DFT results

* AsSe2 (C2/m): TASK calculated minimum direct band gap 1.630 eV
* AlN (F-43m), +1.5% biaxial strain in the (001) plane: DSH calculated minimum direct band gap 5.996 eV; vs lab value: AlN (F-43m): smallest direct gap 5.93 eV (film, spectroscopic ellipsometry)
* Zn3PbSe2STe (Cm), same cell size and shape as CdZn3Se2STe: DFT-HSE06 calculated minimum direct band gap 1.912 eV
* S (P-1), at 0.5 GPa: HSE06+D3(BJ) calculated minimum direct band gap 3.285 eV